Reported measurements

Q: What unit-cell volume has been measured for CuTe2 (Pa-3, 12 atoms per cell)?
A: 288.2 Å³, or 24.01 Å³ per atom.

Task: give the experimental result for Lu (hcp, P63/mmc, 2 atoms per cell, 297 K).
Answer: unit-cell volume 59.05 Å³, or 29.52 Å³ per atom

Q: What unit-cell volume has been measured for LiFe5O8 (α, inverse spinel, P4332, 56 atoms per cell, heated in 1 atm O2 at 850 C, trace α-Fe2O3 present)?
A: 581.3 Å³, or 10.38 Å³ per atom.

Q: What unit-cell volume has been measured for ZnS (3C, F-43m, Z = 4)?
A: 158.5 Å³, or 19.81 Å³ per atom.

Task: give the experimental result for ErPd2Si2 (tetragonal ThCr2Si2-type, I4/mmm, 10 atoms per cell, 300 K, powder X-ray diffraction).
Answer: unit-cell volume 165.9 Å³, or 16.59 Å³ per atom

Task: give the experimental result for YAl3(BO3)4 (huntite type, R32, hexagonal axes, 60 atoms per cell, single crystal, X-ray diffraction).
Answer: unit-cell volume 541.9 Å³, or 9.03 Å³ per atom

Task: give the experimental result for HoCu2Si2 (ThCr2Si2 type, I4/mmm, 10 atoms per cell, powder, 300 K, X-ray diffraction).
Answer: unit-cell volume 155.6 Å³, or 15.56 Å³ per atom

Q: What unit-cell volume has been measured for CdCN2 (R-3m, hexagonal axes, Z = 3, diffraction)?
A: 157.2 Å³, or 13.10 Å³ per atom.

Task: give the experimental result for Nb4B3C2 (Cmcm, Z = 4, diffraction).
Answer: unit-cell volume 379.8 Å³, or 10.55 Å³ per atom

Q: What unit-cell volume has been measured for CaCl2(H2O)6 (P321, 21 atoms per cell, neutron diffraction)?
A: 212.4 Å³, or 10.12 Å³ per atom.

Q: What unit-cell volume has been measured for La2SeF4 (R-3m, hexagonal axes, Z = 3)?
A: 352.1 Å³, or 16.77 Å³ per atom.

Q: What unit-cell volume has been measured for Ba5P4 (Cmce, Z = 4)?
A: 1161 Å³, or 32.24 Å³ per atom.

Task: give the experimental result for H8C5IN3 (P21/c, 68 atoms per cell, 100 K, diffraction).
Answer: unit-cell volume 776 Å³, or 11.41 Å³ per atom

Task: give the experimental result for SrNi4Sn2 (I4/mcm, 28 atoms per cell, cell quoted from ICSD entry 418131).
Answer: unit-cell volume 482.6 Å³, or 17.23 Å³ per atom

Q: What unit-cell volume has been measured for Lu2Ir3Si5 (orthorhombic U2Co3Si5 type, Ibam, Z = 4, 300 K, Ibam setting, powder XRD)?
A: 640.3 Å³, or 16.01 Å³ per atom.

Task: give the experimental result for Y(OH)3 (hexagonal, P63/m, Z = 2).
Answer: unit-cell volume 120.7 Å³, or 8.62 Å³ per atom

Task: give the experimental result for LuCu2In (MnCu2Al type, Fm-3m, 16 atoms per cell).
Answer: unit-cell volume 275.8 Å³, or 17.24 Å³ per atom

Q: What unit-cell volume has been measured for AgPb4ClO4 (P4/n, 20 atoms per cell, diffraction)?
A: 420.4 Å³, or 21.02 Å³ per atom.

Task: give the experimental result for Mn3SnC (Pm-3m, 5 atoms per cell, 295 K, X-ray powder diffraction).
Answer: unit-cell volume 63.09 Å³, or 12.62 Å³ per atom

Task: give the experimental result for PbGa12O19 (magnetoplumbite, P63/mmc, 64 atoms per cell).
Answer: unit-cell volume 676.3 Å³, or 10.57 Å³ per atom

Task: give the experimental result for C4H3NO2 (C2221, 80 atoms per cell, 294 K, diffraction).
Answer: unit-cell volume 786.2 Å³, or 9.83 Å³ per atom

Task: give the experimental result for C16H8S3 (P212121, 108 atoms per cell, 173 K, diffraction).
Answer: unit-cell volume 1228 Å³, or 11.37 Å³ per atom

Q: What unit-cell volume has been measured for V3Ga (Cr3Si type, Pm-3n, 8 atoms per cell)?
A: 112.7 Å³, or 14.08 Å³ per atom.

Q: What unit-cell volume has been measured for K4V5CuClO15 (P4, Z = 1, diffraction)?
A: 426.3 Å³, or 16.40 Å³ per atom.

Task: give the experimental result for FeS2 (pyrite, Pa-3, 12 atoms per cell).
Answer: unit-cell volume 157.5 Å³, or 13.12 Å³ per atom

Q: What unit-cell volume has been measured for CuHgSCl (Pbam, 32 atoms per cell, diffraction)?
A: 715.4 Å³, or 22.36 Å³ per atom.

Task: give the experimental result for Cu2ZnSnS4 (kesterite, I-4, Z = 2, 300 K).
Answer: unit-cell volume 319.8 Å³, or 19.99 Å³ per atom

Q: What unit-cell volume has been measured for FeS (P-62c, 24 atoms per cell, diffraction)?
A: 362.7 Å³, or 15.11 Å³ per atom.

Task: give the experimental result for Cu3VSe4 (sulvanite type, P-43m, Z = 1).
Answer: unit-cell volume 172.7 Å³, or 21.59 Å³ per atom

Task: give the experimental result for NbN (B1, Fm-3m, 8 atoms per cell).
Answer: unit-cell volume 83.86 Å³, or 10.48 Å³ per atom

Task: give the experimental result for Bi4O7 (P-1, Z = 2, diffraction).
Answer: unit-cell volume 340.4 Å³, or 15.47 Å³ per atom

Task: give the experimental result for KMgAs (P4/nmm, Z = 2).
Answer: unit-cell volume 159.5 Å³, or 26.58 Å³ per atom